compound & symmetry & system & method & result & expt. \\
\hline
orthorhombic Sc3InO & Cmcm & - & r2SCAN meta-GGA & field gradient Vzz (In) 3.73 ×10²¹ V/m²; field gradient's asymmetry (In) 0.52; quadrupole coupling size (In) 69.7 MHz; highest NQR line (In) 11.4 MHz; field gradient Vzz (O) -2.89 ×10²¹ V/m²; field gradient's asymmetry (O) 0.02 & - \\
wurtzite MgSe & P63mc & -0.75% uniaxial strain along [11-20] & WC & volume 26.7 Å³/atom & - \\
trigonal Cu2FeGaO4 & P-3m1 & - & r2SCAN+U & electron density of states mass 5.0 m_e; effective density of conduction states at 300 K 2.8e+20 per cm³; distance to the next conduction band of its spin 0.05 eV; hole mass 4.5 m_e; hole density of states mass 14 m_e; effective density of valence states at 300 K 1.4e+21 per cm³ & - \\
cubic MgSe(100) covered by monoclinic SrAl4O7(110) & - & - & r2SCAN+rVV10 & work of separation 1.42 J/m²; shortest distance across 1.93 Å; interface dipole -0.894 eV & - \\
hexagonal Zr5NbN6 & P-6m2 & - & GGA-PBEsol & lowest optical phonon at the zone centre (negative if imaginary) 82.27 cm⁻¹; resistivity from phonons at 300 K (in the basal plane) 57.48 μΩ cm; resistivity from phonons at 300 K (along c) 16.26 μΩ cm; electron-phonon coupling constant λ 0.426; electrons' mean free path at 300 K 6.402 nm & - \\
C10H7Br2NO3S & P-1 & - & r2SCAN+rVV10 & quadrupole coupling size (S) 30.7 MHz; highest NQR line (S) 16.0 MHz & - \\
orthorhombic LaTiO3 & Pnma & +0.8% uniaxial strain along [001] & GGA-PBEsol & volume 12.1 Å³/atom & unstrained LaTiO3 (Pnma): volume 12.52 Å³/atom (diffraction) \\
Ni(001) bonded to Mg-terminated KMgF3(001) & - & - & r2SCAN+rVV10 with HSE06 band edges & electron barrier 4.45 eV & - \\